## Ca2Mn3O8 (C2/m, No. 12)
r2SCAN+U results
average volume per atom: 11.5 A^3/atom
observed: volume = 11.53 Å³/atom (diffraction)